Simulation summary

crystal; space group; system; functional; K0 [GPa]; experiment
rhombohedral MgCr2F12; R-3; -; r²SCAN+rVV10; 23; -
CaWO3; Imma; -; SevenNet-0 (machine-learned potential); 150; -
cubic LaRu4P12; Im-3; -; r²SCAN+D4; 178; bulk modulus 170 GPa (synchrotron powder XRD in diamond anvil cell to 10 GPa)
trigonal MgAl2O4; P3m1; -; r2SCAN; 199; MgAl2O4 (Fd-3m): bulk modulus 196.9 GPa (adiabatic)
orthorhombic YNiGa2; Cmcm; -; r2SCAN; 100; -
monoclinic Ca3Ag2Au4; C2/m; -; r2SCAN; 63; -
Ti3AlO; Cmcm; -; r2SCAN; 156; -
rhombohedral Ho6WO12; R-3; -; r2SCAN; 164; -
trigonal Ti3NbIn2C2; P3m1; -; r2SCAN; 148; -
hexagonal CaFe6As4; P-6m2; -; r2SCAN; 82; -
CaMo2O4; Fd-3m; -; r²SCAN+U+rVV10; 151; -
cubic CrZn12; Im-3; on the lattice of CrAl12; PBEsol; 50; -